DFT results

M'-YTaO4 (space group P2/c), on the r2SCAN structure / an optimally tuned hybrid with spin-orbit coupling / computed smallest direct gap: 6.81 eV [expt.: YTaO4 (C2/c): band gap 5.0 eV (transmittance)]
PtAsS₄ (space group C2/m, No. 12) / r2SCAN+rVV10 / ρ × λ (worst axis): 112 ×10⁻¹⁶ Ω m²
MnFeSi₂O₆ (space group C2/c, No. 15) / r2SCAN+U / volume scaling exponent of the magnetic moment: 0.06 / bulk modulus −V(∂P/∂V): 74.7 GPa
Cu₂GaAlTe₄ (space group I4̄, No. 82) / r2SCAN+rVV10 / elongation of the crystal's equilibrium form: 1.17 / particle flatness (Wulff model): 1 / area fraction of the dominant facet family in the Wulff shape: 43 % / mean surface energy of the equilibrium morphology: 0.541 J m⁻² / E_form (5 nm NP): -0.240 eV per atom / equilibrium crystal shape (ECS) sphericity Ψ: 0.93
Sc2ZrRh5B2 (space group P4/mbm) / DFT (r2SCAN) / imaginary part of the dielectric constant due to interband transitions at 3 eV: 16 / imaginary part of the dielectric constant due to interband transitions at 5 eV: 14
(SF3)(BF4) (space group Cmc21) / r2SCAN+rVV10 / computed band-gap energy: 6.25 eV
LiTlZrF₆ (space group P312, No. 149), same cell size and shape as LiTlTiF₆ / DFT (r2SCAN) / frequency of the lowest Γ-point optical mode (negative values denote imaginary frequencies): 57.01 1/cm
AgZn₂InSe₄ (space group R3m, No. 160) / r2SCAN+rVV10 / average volume per atom: 22.5 Å^3/atom
Ag₂SnF₇ (space group C2/c, No. 15) / DFT (r2SCAN) / energy above the hull (EAH): 28 meV atom⁻¹ / energy of cohesion: 3.48 eV per atom / crystallographic density Dx: 5.76 g/cm^3 / formation energy with SOC: -1.967 eV per atom
La₂SnO₅ (space group P1̄, No. 2) / r2SCAN+rVV10 / net spin moment: 0.00 μ_B/atom
MnInCr₄S₈ (space group F4̄3m, No. 216) / DFT (r2SCAN) / occupied Cr 3d band center relative to the Fermi level: -3.39 eV / S 3p orbital occupancy per atom: 4.8 / occupied S 3p band center relative to the Fermi level: -4.51 eV
Sr₂Pt₂Cu (space group Immm, No. 71) / PBEsol+SOC / electrical resistivity along the a axis at room temperature: 18 uOhm cm / ρ (I ∥ b) at room temperature: 12 uOhm cm / electrical resistivity along the c axis at room temperature: 24 uOhm cm
PdCu6Au (space group P4/mmm) / DFT (r2SCAN) / mean Bader atomic volume of palladium: 15.7 Å3 / mean Bader atomic volume of copper: 11.3 Å3 / mean Bader atomic volume of gold: 17.9 Å3
Mo₂₆Sb (space group Im3̄m, No. 229) / DFT (r2SCAN) / modulus of rigidity: 122 GPa / Young's modulus of elasticity: 316 GPa
mullite-type YbMn₂O₅ / r2SCAN+U / magnitude of the Yb spin magnetic moment with spin-orbit coupling: 0.83 Bohr magnetons
Y2In (space group P63/mmc) / DFT (r2SCAN) / shortest Y–In bond length: 3.12 Å / dNN(Y–Y): 3.38 Å